Calculated properties

Task: estimate the PBEsol+DMFT result for La2Pd2O3N (Fmmm) (on the lattice of La2Ni2O3N).
Answer: largest persistent d-electron local moment in the paramagnet 0.081 μB, maximum instantaneous local moment of a d shell 0.939 μB and quasiparticle mass enhancement 1.159

Q: What does r²SCAN+rVV10 give for Ba4In2Te2S5 (P4/mbm) (at 600 K)?
A: The lattice thermal conductivity along the a axis is 0.72 W/(m·K), the lattice thermal conductivity along the b axis is 0.72 W/(m·K) and the κph ∥ c is 0.82 W/(m·K).

Q: What does DFT (PBEsol) give for orthorhombic BrH₂Tl₃ (Immm) (at 1.5 GPa) (remark: without LO-TO splitting)?
A: The highest optical phonon frequency at Γ is 790 cm-1.

Q: What does DFT (r2SCAN) give for cubic ordered Sn₀.₁₂₅Ge₀.₈₇₅ (P4̄3m)?
A: The directionally averaged linear thermal expansion coefficient αL at 100 K is 3.4 ppm/K, the directionally averaged linear thermal expansion coefficient αL at 200 K is 6.2 ppm/K, the directionally averaged linear thermal expansion coefficient αL at 300 K is 7.0 ppm/K, the directionally averaged linear thermal expansion coefficient αL at 400 K is 7.3 ppm/K, the directionally averaged linear thermal expansion coefficient αL at 500 K is 7.5 ppm/K and the directionally averaged linear thermal expansion coefficient αL at 700 K is 7.7 ppm/K.

Task: estimate the DFT (r2SCAN) result for Sc2O3 (Pna21).
Answer: cell volume per atom 12.3 A^3/atom
In experiments on Sc2O3 (Ia-3), the volume is 11.89 Å³/atom (296 K, diffraction).

Q: What does r²SCAN+U+rVV10 give for monoclinic Cl₆CsMnNi (C2)?
A: The effective mass of electrons is 8.20 mₑ.

Q: What does DFT (r2SCAN) give for tetragonal GaGeHf₄ (I422)?
A: The relative increase in electrical resistivity with temperature at 300 K is 0.35 % per K, the electrical resistivity at 77 K is 5.5 μΩ cm, the resistivity of a 8 nm nanowire along the most favorable of the three axes at 300 K is 28 μΩ cm, the current-weighted carrier mean free path ℓ (300 K) is 5.5 nm, the τ_Drude (300 K) is 12 fs and the Wiedemann–Franz electronic thermal conductivity at 300 K is 23 W/(m·K).

Task: estimate the DFT (r2SCAN) result for the (111) surface of Sr2BiAlO6 (P21/c).
Answer: E_surf 1.24 J m-2

Q: What does DFT (r2SCAN) give for the tetragonal CdSiTe₄Tl₂(100) surface (I4̄2m)?
A: The E_surf is 0.18 J m-2.

Q: What does BLYP give for Pd2HfIn (Fm-3m)?
A: The magnetic moment is 0.00 μB/atom.

Task: estimate the DFT (r2SCAN) result for the triclinic Fe₃In₃Si₂(101̄) surface (P1̄) (remark: perhaps lowered by a distortion).
Answer: E_surf 0.84 J m-2

Task: estimate the r²SCAN+rVV10 result for MgHg4Se5 (I-4m2).
Answer: N(EF) including spin-orbit coupling 0.00 per eV per atom